DFT results

| Formula | Space group | Case | Theory | Remark | V/N [Å³/atom] | expt. |
|---|---|---|---|---|---|---|
| FeGaSc4 | No. 2 | - | r2SCAN | - | 20.7 | - |
| rocksalt CaTe | No. 225 | (110)-plane biaxial strain: +3% | PBEsol | - | 32.4 | unstrained CaTe (Fm-3m): volume = 31.93 Å³/atom (diffraction) |
| ThCr2Si2-type As2Ni2Pr | No. 139 | - | r2SCAN | - | 16.9 | - |
| Ac3Fe4O12Sr | No. 38 | - | r2SCAN+U | - | 12.4 | - |
| AgAuCs6O2 | No. 187 | - | r2SCAN | - | 39.2 | - |
| BaCaGe6Ir2 | No. 38 | at 9 GPa | HSEsol+SOC | - | 18.3 | - |
| La5Ti4O15 | P-3c1 | - | r2SCAN | - | 12.3 | volume = 12.33 Å³/atom (293 K, diffraction) |
| NNbV | No. 157 | - | r2SCAN+rVV10 | - | 11.9 | - |
| cubic O3SnSr | No. 221 | (111)-plane biaxial strain: +3% | CHGNet 0.3.0 (machine-learned potential) | - | 14.4 | unstrained O3SnSr (Pnma): volume = 13.13 Å³/atom (diffraction) |
| Y8CoAg2 | C2/m | +1.5% uniaxial strain along [001] | r2SCAN | - | 27.0 | - |
| NbRh2 | No. 139 | - | AM05 | - | 14.8 | - |
| ClFeO3Sr2 | No. 129 | - | r2SCAN+U | - | 15.9 | volume = 15.72 Å³/atom (diffraction) |
| Sc5Ge3 | P63/mcm | -3% biaxial strain in the (0001) plane | r2SCAN | - | 19.2 | - |
| O6PbTeW | No. 143 | - | r2SCAN | - | 15.2 | - |
| CsMo2O13P3 | No. 4 | - | r2SCAN+U | - | 15.7 | - |
| C2F4 | No. 14 | at 6 GPa | r2SCAN+D3(BJ) | - | 9.6 | - |
| PtCu3Au2 | Cmmm | - | r2SCAN | - | 14.1 | - |
| Al4GaRhSc | No. 123 | - | r2SCAN | - | 16.7 | - |
| Nb3Au5 | P4/mmm | - | BEEF-vdW | - | 18.3 | - |
| C11H8BrN3O | No. 2 | at 1 GPa | HSE06+D3 | - | 10.1 | C11H8BrN3O (P-1) at ambient pressure: volume = 11.07 Å³/atom (298 K, diffraction) |
| Fe4GaSc | No. 216 | - | r2SCAN | - | 13.8 | - |
| Au3Cu5 | Cmmm | - | r2SCAN+SOC | - | 13.8 | - |
| ZrNbSi2Bi2 | P4mm | - | WC | - | 20.1 | - |
| WInO4 | Cmmm | -1% uniaxial strain along [010] | MACE-MPA-0 (machine-learned potential) | doubtful: it relaxed to a cell whose proportions differ from the given one's by over 8% | 12.6 | - |
| Al2MgP4Si | No. 111 | - | r2SCAN | - | 20.6 | - |
| MoP2 | No. 12 | uniaxial [001] strain of +2.4% | r2SCAN+SOC | - | 14.8 | - |
| Hg3Te7Zn4 | No. 160 | (0001)-plane biaxial strain: -3% | PBEsol | - | 29.6 | - |
| Ga3Al2N4Sb | R3m | - | HSE06 | - | 13.9 | - |
| FeMo4Ta5 | No. 123 | - | r2SCAN | - | 16.2 | - |
| Li2MoTe3 | Pma2 | - | r2SCAN | - | 25.9 | - |
| Ge4TaV | No. 12 | at 5 GPa | optB88-vdW | - | 15.7 | - |
| Cs2ZnSiTe4 | I-42m | - | r2SCAN+SOC | - | 37.5 | - |